PbTi(BO₃)₂ (space group R3̄, no. 148) by r²SCAN → volume per atom 11.4 Å³ per atom
Ac2ScAlO6 (space group C2/m) by r²SCAN → volume per atom 12.6 Å³ per atom
La₃Cr₂AmV₂O₁₂ (space group P2, no. 3) by r2SCAN+U → volume per atom 11.8 Å³ per atom
La₈In₂Al (space group C2/m, no. 12) by r²SCAN → volume per atom 33.1 Å³ per atom
SrCu₂GeS₄ (space group P3₂21, no. 154) by r²SCAN → volume per atom 20.7 Å³ per atom; vs experimental value: SrCu2GeS4 (P32): volume = 20.81 Å³/atom (diffraction)
MgHfPd2 (space group Fm-3m) by optB88-vdW → volume per atom 17.3 Å³ per atom
PtAl₃ (space group Cmcm, no. 63) by r²SCAN → volume per atom 16.3 Å³ per atom
NbO (space group Pm3̄m, no. 221), -0.5% axial strain in the [111] direction by MS2 → volume per atom 12.4 Å³ per atom; vs experimental value: unstrained NbO (Pm-3m): volume = 12.44 Å³/atom (diffraction)
Sb2OSeS (space group P1) by LDA (remark: doubtful: the cells may differ in a second way, such as a distortion that only some of them made, so their differences needn't come from the stated change) → volume per atom 21.8 Å³ per atom
Ca₂PdNiZn (space group Imm2, no. 44) by optB86b-vdW → volume per atom 19.9 Å³ per atom
Zr₄C₂SF₂ (space group R3m, no. 160) by r²SCAN → volume per atom 14.4 Å³ per atom
Ca₃ScNP₂ (space group Immm, no. 71) by r²SCAN → volume per atom 20.7 Å³ per atom
Si2C3 (space group I-4m2), at 5 GPa by r²SCAN → volume per atom 9.2 Å³ per atom
C₇H₁₁NO₅ (space group P1̄, no. 2) by r2SCAN+D3(BJ) → volume per atom 8.6 Å³ per atom; vs experimental value: volume = 9.05 Å³/atom (295 K, diffraction)
ScCrTeO₆ (space group P3̄1c, no. 163) by r2SCAN+U → volume per atom 11.2 Å³ per atom
La7YO12 (space group Pm), +0.8% biaxial strain in the (001) plane by r²SCAN → volume per atom 15.6 Å³ per atom
Ca2Co2CSi (space group C2/m) by PET-OMat-S (machine-learned potential) → volume per atom 17.3 Å³ per atom
TiTa₅Nb₄ (space group P4/mmm, no. 123) by r²SCAN → volume per atom 18.0 Å³ per atom
Gd₄O₅ (space group P2, no. 3) by r²SCAN → volume per atom 17.6 Å³ per atom
Co₅Pt₄ (space group C2/m, no. 12) by r²SCAN → volume per atom 13.1 Å³ per atom
Ca2CuO2Br (space group R-3m) by LDA+U → volume per atom 17.9 Å³ per atom
Ta₅W₂ (space group C2/m, no. 12), (001)-plane biaxial strain: -0.5% by PBEsol → volume per atom 16.9 Å³ per atom
Cs3SmSb2 (space group P-43m) by r2SCAN+rVV10 → volume per atom 55.0 Å³ per atom
Te₂O₂SeS (space group Pm, no. 6), (001)-plane biaxial strain: +1% by rev-vdW-DF2 (remark: doubtful: it relaxed to a cell whose proportions differ from the given one's by over 8%) → volume per atom 19.3 Å³ per atom